{"formula": "Nb2RuNi", "sg": "P4/mmm", "xc": "LDA", "remark": "without LO-TO splitting", "highest optical phonon frequency at Γ [cm-1]": 269}
{"formula": "HfS2", "sg": "P21/m", "xc": "r²SCAN", "remark": "without LO-TO splitting", "highest optical phonon frequency at Γ [cm-1]": 361, "experimental value": "HfS2 (1T, P-3m1): highest zone-centre phonon 337.4 cm⁻¹ (single crystal, 300 K, Raman scattering)"}
{"formula": "BaSrZnP2", "sg": "Cmc21", "xc": "r²SCAN", "remark": "without LO-TO splitting", "highest optical phonon frequency at Γ [cm-1]": 277}
{"formula": "CaCu2Sn", "sg": "R-3m", "case": "lattice fixed to that of CaPd2Sn", "xc": "r²SCAN", "remark": "without LO-TO splitting", "highest optical phonon frequency at Γ [cm-1]": 215}
{"formula": "rock-salt BaO", "sg": "Fm-3m", "case": "under an applied pressure of 4 GPa", "xc": "PBEsol", "remark": "without LO-TO splitting", "highest optical phonon frequency at Γ [cm-1]": 107, "experimental value": "BaO (Fm-3m) at ambient pressure: highest zone-centre phonon 146 cm⁻¹ (infrared TO mode)"}
{"formula": "LiSbSe2", "sg": "R-3m", "xc": "PBEsol", "remark": "without LO-TO splitting", "highest optical phonon frequency at Γ [cm-1]": 247}
{"formula": "NaB(OH)4", "sg": "P212121", "xc": "r²SCAN", "remark": "without LO-TO splitting", "highest optical phonon frequency at Γ [cm-1]": 3749}
{"formula": "TaNb2Si6", "sg": "C222", "xc": "PBEsol", "remark": "without LO-TO splitting", "highest optical phonon frequency at Γ [cm-1]": 402}